DFT results

When Sn(SeO3)2 in P-3, trigonal is calculated with r2SCAN+rVV10, the shear modulus G is 24 GPa and the Young's modulus is 59 GPa. When Pb7SBr12 in R-3 is calculated with r2SCAN+rVV10, the shortest Pb–Br bond length is 3.00 Å and the shortest Pb–S bond length is 3.01 Å. When Pb2PuO5 in C2/m, monoclinic is calculated with r2SCAN shifted to the HSE06 gap, the computed absorption onset energy minus bandgap is 0.22 eV, the energy at which direct absorption first reaches 10 per micrometre is 3.22 eV, the absorption coefficient at 589 nm from direct transitions is 0.00 per μm and the photovoltaic efficiency limit of a 0.5 μm film from direct optical transitions is 6.5 %. We ran r2SCAN+rVV10 on C8H16 in P21/c, monoclinic and found that its conduction-band effective mass is 1.40 m_e. When CaSc4Pd5 in P4/mmm is calculated with PET-MAD-S 1.6 (machine-learned potential), the lowest zone-center optical phonon frequency (negative if imaginary) is 39.76 cm⁻¹. We ran r2SCAN on BiPO4 in P21/m and found that its hole band mass in a direction inclined at 9° to [001] is 0.56 m_e, its m_h* (∥ b) is 0.80 m_e and its hole effective mass at 9 degrees from the direction perpendicular to the bc plane is 2.9 m_e. We ran r2SCAN+DMFT at 600 K with a fixed double counting on Ti3Ge in I-4 and found that its smaller of the magnetic-ion shares of the valence and conduction band edge states in DMFT, taken as 0 when no gap exists or a wide band sets it is 0.00 %. We ran HISS+SOC on K2HgSiS4 in I-42m and found that its conduction-band effective mass is 0.29 m_e. When CuAl2-type Mo2B is calculated with r2SCAN, the V/N is 12.1 Å³ per atom. Measurements on it find a volume of 12.15 Å³/atom (diffraction). When BaTeO4 in P21/c, monoclinic is calculated with r2SCAN, the band gap pressure coefficient is 46.0 meV/GPa, the computed ∂E_g/∂(ln V) is -2.23 eV, the computed derivative of the smallest direct gap with respect to ln V is -2.23 eV and the B is 48.4 GPa. We ran r2SCAN+rVV10 shifted to the HSE06 gap on C16H14F2O3S in P1, triclinic and found that its n(0) is 1.75, its high-frequency relative permittivity is 3.05, its refractive index n (λ = 589 nm) is 1.78, its double refraction at long wavelengths is 0.110, its optical anisotropy Δn (589 nm) is 0.121 and its constringence is 26. We ran HSE06 + spin-orbit coupling on the interface of Si0.53125Ge0.34375Sn0.125 with Ge (substrate: Ge(001)) and found that its valence band step from Ge to Si0.53125Ge0.34375Sn0.125 is -0.235 eV and its computed energy gap of Ge is 0.716 eV.